Simulation summary

2H-AlN (-1.5% biaxial strain in the (0001) plane) was studied in GGA-PBEsol (remark: without LO-TO splitting), where its top optical phonon equals 728 cm-1. Measurements on AlN (F-43m) find a highest zone-centre phonon of 646 cm⁻¹ (film, infrared spectroscopic ellipsometry). Within SevenNet-l3i5 (machine-learned potential), cubic GaIn$_{3}$N$_{4}$ (space group No. 215) (remark: without LO-TO splitting) is found to have a top optical phonon of 583 cm-1. rock-salt CsF (space group Fm-3m) was studied in GGA-PBEsol (remark: without LO-TO splitting), where its top optical phonon equals 119 cm-1. As measured, CsF (Fm-3m) has a highest zone-centre phonon of 127 cm⁻¹ (film, far-infrared transmission). B3 BeTe was studied in PET-OMAD-S (machine-learned potential) (remark: without LO-TO splitting), where its top optical phonon equals 468 cm-1. Measurements on BeTe (F-43m) find a highest zone-centre phonon of 461 cm⁻¹ (film, Raman scattering). Within r²SCAN, TiTaSi2 (space group R-3m) (remark: without LO-TO splitting) is found to have a top optical phonon of 384 cm-1. white tin (Sn) (at 3 GPa) was studied in GGA-PBEsol (remark: without LO-TO splitting), where its top optical phonon equals 147 cm-1. In the lab, Sn (beta-Sn, body-centred tetragonal, I41/amd) at ambient pressure shows a highest zone-centre phonon of 125.1 cm⁻¹ (300 K, Raman scattering). Within MACE-MPA-0 (machine-learned potential), ZrTi2HfN4 (space group P4mm) (remark: without LO-TO splitting) is found to have a top optical phonon of 567 cm-1. 2H-SiC (space group No. 186) (-2.25% biaxial strain in the (10-10) plane, other dimensions held) was studied in EDIP (force field) (remark: without LO-TO splitting), where its top optical phonon equals 1117 cm-1. When unstrained SiC (3-layer polytype, F-43m) is measured, the highest zone-centre phonon is 795 cm⁻¹ (Raman). Within r2SCAN+rVV10, triclinic HgAsS$_{3}$ (space group No. 2) (remark: without LO-TO splitting) is found to have a top optical phonon of 492 cm-1. Within GGA-PBEsol, antifluorite Na$_{2}$Te (-2.4% biaxial strain in the (001) plane) (remark: without LO-TO splitting) is found to have a top optical phonon of 159 cm-1. tetragonal SrRh$_{2}$P$_{2}$ (space group No. 139) was studied in GGA-PBEsol (remark: without LO-TO splitting), where its top optical phonon equals 380 cm-1. Within PET-OMAD-S (machine-learned potential), orthorhombic CoB (space group No. 62) (remark: without LO-TO splitting) is found to have a top optical phonon of 717 cm-1. Within PET-OMAD-S (machine-learned potential), galena (PbS) (space group No. 225) (at 1 GPa) (remark: without LO-TO splitting) is found to have a top optical phonon of 84 cm-1. Measurements on PbS (Fm-3m) at ambient pressure find a highest zone-centre phonon of 65 cm⁻¹ (at 300 K). Within GGA-PBE, tetragonal NaBiTi$_{2}$O$_{6}$ (space group No. 99) (remark: without LO-TO splitting) is found to have a top optical phonon of 769 cm-1. Within GGA-PBEsol, ScInN2 (space group R3m) (at 5 GPa) (remark: without LO-TO splitting) is found to have a top optical phonon of 612 cm-1. Within GGA-PBEsol, trigonal Al$_{3}$PAs$_{2}$ (space group No. 156) (remark: without LO-TO splitting) is found to have a top optical phonon of 427 cm-1.